DFT results

At the r2SCAN, averaged at 300 K level, CaSi2H4I2 [C2/m, monoclinic] shows an average effective mass of holes of 0.54 mₑ.
At the PBEsol level, Mg6Sb3As [Cm, monoclinic] shows a formation enthalpy of -0.42 eV per atom.
At the phonons alone in PBEsol, at 300 K level, intermetallic NbGaAl2 [I4/mmm, tetragonal] shows a 300 K mean free path of conduction electrons of 47.4 nm.
At the PBE level, CsFe2O3(OH) [Ama2, orthorhombic] shows a magnetization M of 0.00 μ_B/atom.
At the r²SCAN level, TaVP (tantalum vanadium phosphide) [Pnma, orthorhombic] shows a solar absorption efficiency of a flat surface of 39 %, a localised surface plasmon Q factor (−ε1/ε2) for 633 nm light of 0.01, a R at 633 nm of 57 %, a reflectivity difference ΔR between polarisations at λ = 633 nm of 3 points and a second-highest principal plasma energy divided by the highest of 0.83.
According to WC, GaP (gallium phosphide) has a direction-averaged hole mass mh (harmonic mean) of 0.208 mₑ. Measurements on it find a hole mass of 0.5 m_e (zincblende, 300 K).
At the PBEsol level, HfZrC2 (hafnium zirconium carbide) [I41/amd, tetragonal] shows a formation enthalpy of -0.97 eV per atom.
At the r2SCAN+rVV10 level, B2SeS [P2/m, monoclinic] shows a formation enthalpy of -0.34 eV per atom.
According to HSE06@PBE, a 2D form of Al2SeS [P-3m1, trigonal] (number of layers: 3) (remark: doubtful) has a surface ionization potential of 6.12 eV.
At the r²SCAN level, antifluorite Li2Te [Fm-3m, cubic] (remark: without LO-TO splitting) shows a top zone-centre optical mode of 302 1/cm.
At the r²SCAN level, fcc La [Fm-3m, cubic] shows a cell volume per atom of 36.9 Å³ per atom. Measurements on it find a volume of 37.30 Å³/atom (diffraction).
According to HSE06@PBE, a (10-10) slab of ZnO (zinc oxide) (slab thickness = 5.7 Å) has a computed Eg^dir of 2.966 eV. Experiment gives bulk ZnO (P63mc) a band gap of 3.2 eV (bulk).
According to PBEsol, B20 OsSi has a lattice constant a of 4.749 Å, a ρ of 13.54 g cm⁻³ and a nearest-neighbor distance averaged over all atoms of 2.380 Å. Measurements on it find a = 4.728 Å (powder) and a density of 13.71 g/cm³ (FeSi type).
At the PBEsol level, hcp Re [P63/mmc, hexagonal] shows an elastic tensor component C33 of 713.0 GPa, an elastic tensor component C44 of 172.4 GPa, a Poisson's ratio (Voigt–Reuss–Hill average) of 0.298, an isotropic aggregate VP of 5.536 km/s, a S-wave velocity of the polycrystalline material of 2.969 km/s and a Debye temperature from elastic constants of 404.2 K. When Re (P63/mmc) is measured, the C33 is 683.5 GPa (hexagonal, single crystal, 298 K), the C44 is 160.54 GPa (hcp, single crystal, 298 K, adiabatic), the Poisson's ratio is 0.26 (hcp), the longitudinal speed of sound is 5.3 km/s (polycrystal), the transverse speed of sound is 2.89 km/s (polycrystal) and the Debye temperature is 430 K (compiled low-temperature limit).
At the PBEsol+DMFT at 600 K, paramagnetic level, SrMnO2 [R-3m] (double counting: following, kelvin: 600) shows a paramagnetic bandgap Eg calculated with DMFT of 4.2 eV, a largest persistent on-site moment along one axis in the paramagnetic DMFT solution of 4.9 Bohr magnetons and a largest DMFT instantaneous local moment m_inst along the spin quantisation axis of 4.88 Bohr magnetons.
At the r²SCAN level, KMoO2N [Cm, monoclinic] shows a magnetization M of 0.00 μ_B/atom.